PBE+D4 gives LiNO3 (lithium nitrate) (No. 167) (ε_biax = +2.4% in the (0001) plane, all other strains zero) a theoretical minimum direct band gap of 3.320 eV.
DFT-PBE predicts that fluorite-type PtSn2 has a N(E) within ~0.2 eV of EF of 0.369 states/eV per atom and an average electron speed at the Fermi level of 8.752 10⁵ m/s.
DFT-r2SCAN gives Ti2MoGe2 (No. 127) an enthalpy of formation of -0.60 eV per atom.
DFT-PBE gives Sc3AlN4 (I4/mmm) (+0.5% biaxial strain in the (001) plane) a harmonic mean of the directional hole effective masses of 0.339 m_0.
PBEsol+Gutzwiller predicts that Tl2Co3O8 (R-3m) has a Gutzwiller mass enhancement m*/m of 1.23, a Gutzwiller linear specific-heat coefficient γ per f.u. of 30.7 mJ/(mol K²) and an RMS local magnetic moment along one axis on the most magnetic site (Gutzwiller approximation) of 1.20 μB.
DFT-r2SCAN gives TiTa3C4 (No. 221) a V/N of 10.9 Å3/atom.
DFT-PBEsol gives RbTaO3 (R3m) a net magnetic moment μ of 0.00 μ_B/atom.
DFT-r2SCAN gives fcc gold a V/N of 17.6 Å3/atom. In the lab, it shows a volume of 16.88 Å³/atom (293 K, diffraction).